Computed values

- tetragonal Ni3P, uniaxially strained by +2.4% along [001]: DFT-PBEsol volume per atom 10.6 Å³/atom [experiment: unstrained Ni3P (I-4): volume 10.98 Å³/atom (diffraction)]
- Ag2GaAlO4 (space group P-3m1): DFT-r2SCAN electron effective mass mn* (density of states) 0.46 m_e, effective conduction band density of states (300 K) 7.8e+18 cm⁻³, energy distance from the lowest conduction band to the next 1.72 eV, mh 2.1 m_e, valence band DOS mass 12 m_e, effective valence band density of states (300 K) 1.1e+21 cm⁻³